First-principles data

Crystal	Symmetry	System	Method	Remark	Result	lab value
ZnPd3Mn	No. 63	-	DFT-r2SCAN	-	energy of formation -0.49 eV/atom	-
NbTiS	No. 129	-	PBEsol+DMFT	-	largest lasting moment of a d shell in the paramagnet 0.109 μB; largest instantaneous moment of a d shell 1.731 μB; mass enhancement of the quasiparticles 1.145	-
CoTi5Sb2	No. 140	121Sb Mössbauer parameters	DFT-r2SCAN	-	isomer shift against InSb (Sb) 2.10 mm/s; quadrupole coupling (Sb) -6.14 mm/s; field gradient Vzz (Sb) 14.0 ×10²¹ V/m²; field gradient's asymmetry (Sb) 0.81	-
Ag2BeCl4	No. 121	-	DFT-PBEsol	-	energy of formation -0.87 eV/atom	-
Mg2Ag5Al3	C2/m	-	DFT-r2SCAN	-	volume 18.0 Å³/atom	-
LiMgIrAl	F-43m	(111) surface	DFT-r2SCAN	-	surface energy 1.09 J/m2	-
ScGe2TaO6	No. 38	-	DFT-PBEsol	-	static permittivity 25.3	-
C13H10INO4	No. 2	-	r2SCAN+rVV10	-	electrons per atom (filled shells, C 2p) 2.6; band centre from the valence band top (filled shells, C 2p) -5.26 eV; electrons per atom (filled shells, H 1s) 0.7; band centre from the valence band top (filled shells, H 1s) -5.54 eV; electrons per atom (filled shells, O 2p) 4.5; band centre from the valence band top (filled shells, O 2p) -4.62 eV	-
SnGe3	P-4m2	-	DFT-r2SCAN	-	shear modulus 43 GPa; Young's modulus 104 GPa	-
Dy2O3	Ia-3	interstitial Cr	DFT-HSE06	further charges may be stable	zero phonon line (hole capture at charge +2) 3.01 eV; relaxation energy (hole capture at charge +2) 1.81 eV; mean phonon energy (hole capture at charge +2) 48 meV; lower bound on the Huang Rhys factor (hole capture at charge +2) 37.5; classical barrier to nonradiative capture (hole capture at charge +2) 0.20 eV; emission peak if radiative (hole capture at charge +2) 1.20 eV	-
AlNb2C MAX phase	-	-	DFT-r2SCAN	-	field gradient Vzz (Nb) 4.49 ×10²¹ V/m²; field gradient's asymmetry (Nb) 0.00; quadrupole coupling size (Nb) 34.7 MHz; highest NQR line (Nb) 5.79 MHz; field gradient Vzz (Al) -4.11 ×10²¹ V/m²; field gradient's asymmetry (Al) 0.00	-
KNaS2O7	P-1	-	DFT-r2SCAN	-	r2SCAN gap without the coupling 6.29 eV	-
CuIr3	No. 166	-	PBEsol+SOC	-	plasma energy 6.8 eV; root mean square Fermi speed 0.56 ×10⁶ m/s; coupling weighted logarithmic mean phonon energy 18 meV; coupling weighted root mean square phonon energy 19 meV; lambda times mean square phonon energy 110 meV²; phonon energy below which half of lambda lies 18 meV	-
HgNaFrS2	No. 119	-	DFT-r2SCAN	-	lowest optical phonon at the zone centre (negative if imaginary) 36.07 cm⁻¹	-
Cs2SiSe2S	No. 12	-	r2SCAN+rVV10	-	hole mass (along b) 2.3 m_e; hole mass (at 13° from c) 4.5 m_e; hole mass (at 13° from the normal to the bc plane) 4.8 m_e	-
CoPd12Au3	P4/mmm	-	DFT-r2SCAN	-	states at Fermi level with spin-orbit coupling 1.01 per eV per atom	-
Zn2Ca2Sr5	No. 64	-	DFT-r2SCAN	-	mean Bader basin volume (Sr) 31.7 Å³; mean Bader basin volume (Ca) 67.6 Å³; mean Bader basin volume (Zn) 43.3 Å³	-
HfS3(10-1)	No. 11	S termination above 2 S, from the bulk band edges	DFT-HSE06	-	surface ionization energy 6.29 eV	-
NiB	No. 141	-	DFT-HSE06	-	volume 7.8 Å³/atom	NiB (Cmcm): volume = 8.02 Å³/atom (diffraction)
rhombohedral MoS2	-	at a pressure of 4 GPa	optPBE-vdW	-	lowest optical phonon at the zone centre (negative if imaginary) 282.9 cm⁻¹	-
Y2Ge3	No. 127	-	DFT-r2SCAN	-	electrons per atom (filled shells, Y 4d) 2.1; band centre from the Fermi level (filled shells, Y 4d) -2.84 eV; electrons per atom (filled shells, Ge 4s) 1.4; band centre from the Fermi level (filled shells, Ge 4s) -8.60 eV; electrons per atom (filled shells, Ge 4p) 2.8; band centre from the Fermi level (filled shells, Ge 4p) -3.20 eV	-
HfInCuSe3	No. 63	-	DFT-r2SCAN	-	hole mass (along a) 0.44 m_e; hole mass (along c) 0.66 m_e; hole mass (along b) 1.4 m_e	-
VNaO2F2	No. 4	oxygen vacancy defect (Va_O), under growth conditions most conducive to the defect, on the 2a site at (0.22, 0.04, 0.56)	r2SCAN with HSE06 band edges	further charges may be stable	formation energy with Fermi level at valence band top (charge +2) -4.62 eV; formation energy with Fermi level at valence band top (charge +1) -2.17 eV	-
PaLi2F7	No. 15	-	r2SCAN+SOC	-	valence spin splitting 0.00 meV; valence spin splitting coefficient α 0.00 eV Å; conduction spin splitting 0.00 meV; conduction spin splitting coefficient α 0.00 eV Å	-